r²SCAN gives hexagonal Y<sub>3</sub>AuNiCuAl<sub>3</sub> in P-6, hexagonal a density of 6.351 g/cm³, a mean distance to the nearest neighbour of 2.726 Å, a lattice constant a of 7.062 Å, a lattice constant c of 4.037 Å and a mean distance from the Au site to its 9 nearest neighbours of 2.923 Å.
r2SCAN shifted to the HSE06 gap predicts that NaBCl4 in I-42m has a refractive index at long wavelengths of 1.64, an electronic permittivity of 2.69, a refractive index at 589 nm of 1.66, a birefringence at long wavelengths of 0.010, a birefringence at 589 nm of 0.010 and a Abbe number of 55.
r2SCAN+U predicts that monoclinic CaMnAs<sub>2</sub>O<sub>7</sub> in P2<sub>1</sub>/c, monoclinic has an elastic constant (C11) of 141 GPa, an elastic constant (C12) of 67.0 GPa, an elastic constant (C13) of 42.9 GPa, an elastic constant (C22) of 120 GPa, an elastic constant (C23) of 34.7 GPa and an elastic constant (C33) of 101 GPa.
r²SCAN gives Sr2Ag3Se4 in P-3m1 a magnetic moment of 0.00 μB/atom.
HSE gives monoclinic V(BF<sub>4</sub>)F in C2/c, monoclinic a calculated band gap of 4.40 eV.
When unstrained Co0.25Pt0.75 (Pm-3m) is measured, the saturation moment per atom is 0.61 μB. r²SCAN gives CoPt3 in Pm-3m (+3% biaxial strain in the (001) plane, other dimensions held) a magnetic moment of 0.79 μB/atom.
r²SCAN gives tetragonal BaCu<sub>4</sub>As<sub>3</sub> in P4/mmm, tetragonal a volume of 18.9 Å³/atom.
r²SCAN gives monoclinic Sc<sub>2</sub>RhGe in P2<sub>1</sub>/m, monoclinic a states at the Fermi level per eV per atom of its element (Sc 3d) of 0.41, a states at the Fermi level per eV per atom of its element (Rh 4d) of 0.21, a states at the Fermi level per eV per atom of its element (Ge 4s) of 0.017 and a states at the Fermi level per eV per atom of its element (Ge 4p) of 0.29.
HISS predicts that tetragonal Mg<sub>2</sub>HfPb in P4/mmm, tetragonal (+4.5% shear strain between [100] and [001]) has a density of states within about 0.2 eV of the Fermi level of 0.342 states/eV per atom, a mean Fermi velocity of 7.383 10⁵ m/s, an energy relative to the unstrained cell of 7.126 meV/atom and a shear stress of 2.254 GPa.
r2SCAN+rVV10 predicts that trigonal Ge<sub>2</sub>As<sub>2</sub>Se<sub>5</sub> in P-3m1, trigonal has a mean Bader charge (Ge) of 0.72 e, a mean Bader charge (As) of 0.60 e and a mean Bader charge (Se) of -0.53 e.
LDA gives cubic MgTiFe<sub>4</sub> in F-43m, cubic (+1% uniaxial strain along [111]) an energy relative to the unstrained cell of 1.070 meV/atom and a uniaxial stress, positive in tension of 2.803 GPa.
r²SCAN gives orthorhombic Ba<sub>2</sub>PaO<sub>3</sub>N in Immm, orthorhombic a field gradient Vzz (N) of -2.83 ×10²¹ V/m², a field gradient's asymmetry (N) of 0.28, a quadrupole coupling size (N) of 1.40 MHz and a highest NQR line (N) of 1.15 MHz.
r²SCAN gives tetragonal Y<sub>3</sub>Au<sub>2</sub>Ga in P4/mmm, tetragonal a plasma frequency of 4.22 eV, a rms Fermi velocity of 5.44 ×10⁵ m/s, a resistivity times mean free path of 16.1 ×10⁻¹⁶ Ω m², a lowest plasma frequency of 3.86 eV, a highest plasma frequency of 4.38 eV and a resistivity times mean free path along best axis of 15.2 ×10⁻¹⁶ Ω m².
r²SCAN predicts that Cs3 F6 K2 Rb1 in C2/m has an electrons per atom (filled shells, F 2p) of 5.8 and a band centre from the valence band top (filled shells, F 2p) of -0.37 eV.
r2SCAN shifted to the HSE06 gap gives tetragonal BaNdCuO<sub>2</sub>(BO<sub>3</sub>) in P4bm, tetragonal a refractive index at long wavelengths of 2.03, an electronic permittivity of 4.11, a refractive index at 589 nm of 2.11, a birefringence at long wavelengths of 0.257, a birefringence at 589 nm of 0.350 and a Abbe number of 14.
r²SCAN gives BaSrZn2 in P4/mmm a resistivity times mean free path along worst axis of 16.5 ×10⁻¹⁶ Ω m².
r²SCAN predicts that hexagonal Zr<sub>4</sub>NiGaN<sub>2</sub> in P-6m2, hexagonal (+1.5% biaxial strain in the (0001) plane, other dimensions held) has a density of states within about 0.2 eV of the Fermi level of 0.697 states/eV per atom, an energy relative to the unstrained cell of 7.559 meV/atom and a mean in-plane stress, positive in tension of 5.190 GPa.
r²SCAN predicts that orthorhombic YHf<sub>2</sub>F<sub>11</sub> in Ibam, orthorhombic (at 300 K) has a frequency below which heat is carried in 100 nm grains (50%) of 73 cm-1 and a frequency below which heat is carried in 100 nm grains (90%) of 257 cm-1.
r2SCAN+rVV10 predicts that orthorhombic Cs<sub>2</sub>LiTlBr<sub>5</sub> in Cmc2<sub>1</sub>, orthorhombic has a band centre from the Fermi level (filled shells, Br 4p) of -2.10 eV.
r²SCAN predicts that monoclinic BiAuO<sub>2</sub> in P2<sub>1</sub>/m, monoclinic has an electron Frohlich coupling of 1.44, an electron polaron binding of 45 meV, an electron polaron mass of 0.45 m_e, a hole Frohlich coupling of 2.52, a hole polaron binding of 81 meV and a hole polaron mass of 1.8 m_e.
r²SCAN gives tetragonal Hf<sub>3</sub>CrNi<sub>12</sub> in P4/mmm, tetragonal a calculated band gap with spin-orbit coupling of 0.00 eV.
As measured, CaTiO3 (perovskite) has a band gap of 3.5 eV (approximate value). DD-r2SCANH gives cubic CaTiO<sub>3</sub> in Pm-3m, cubic a calculated band gap of 3.67 eV.
r²SCAN gives orthorhombic Ni<sub>9</sub>N in Cmmm, orthorhombic a volume of 11.4 Å³/atom.
HSE gives the (103) surface plane of orthorhombic SrSn<sub>2</sub>Se<sub>3</sub> in Immm, orthorhombic (SrSn<sub>2</sub>Se<sub>3</sub>-terminated, with SrSn<sub>2</sub>Se<sub>3</sub> beneath, from the bulk band edges) a surface electron affinity of 2.95 eV.
r2SCAN+U predicts that the (100) surface plane of orthorhombic U<sub>3</sub>O<sub>8</sub> in Cmmm, orthorhombic (on: cation) has an adsorption energy of CO on a metal or metalloid ion of -0.39 eV, an adsorption energy of H2O on a metal or metalloid ion of -0.68 eV and an adsorption energy of CO on a metal or metalloid ion less that of H2O of 0.30 eV.
GGA-PBEsol predicts that monoclinic NaBiSn<sub>2</sub>O<sub>6</sub> in C2/m, monoclinic has a lowest optical phonon at the zone centre (negative if imaginary) of -49.00 cm⁻¹, a mean electronic relative permittivity of 4.576 and a long-wavelength refractive index (mean over directions) of 2.139.
HSE06 + SOC gives Ca2MgBiSb in Cmc21 a undoped conductivity over relaxation time (300 K) of 0.0011 ×10¹⁸ per Ω m s, a undoped conductivity over relaxation time (600 K) of 0.090 ×10¹⁸ per Ω m s and a undoped conductivity over relaxation time (900 K) of 0.49 ×10¹⁸ per Ω m s.
r²SCAN gives the (100) surface plane of triclinic V<sub>2</sub>AgO<sub>6</sub> in P-1, triclinic (13.8 Å film) (remark: doubtful) a surface electron affinity of 6.63 eV.
r2SCAN+rVV10 gives rhombohedral ordered Hg<sub>0.5</sub>Cd<sub>0.5</sub>S in R-3m, rhombohedral an electron density of states mass of 0.24 m_e, an effective density of conduction states at 300 K of 2.9e+18 per cm³, a distance to the next conduction band of 3.31 eV, a hole mass of 0.71 m_e, a hole density of states mass of 4.5 m_e and an effective density of valence states at 300 K of 2.4e+20 per cm³.
DD-RSH-CAM gives a S-on-F substitution (S<sub>F</sub>) in cubic AgSbF<sub>6</sub> in Ia-3, cubic a transition level above valence band (+1/0) of 2.52 eV, a transition level below conduction band (+1/0) of 4.81 eV, a transition level above valence band (0/-1) of 4.54 eV and a transition level below conduction band (0/-1) of 2.80 eV.
r²SCAN predicts that tetragonal CaScPt<sub>2</sub> in P4/mmm, tetragonal has a quadrupole coupling size (Sc) of 4.83 MHz and a highest NQR line (Sc) of 1.03 MHz.
r2SCAN+SOC gives VNi2Ga in Fm-3m a density of states within about 0.2 eV of the Fermi level of 0.767 states/eV per atom.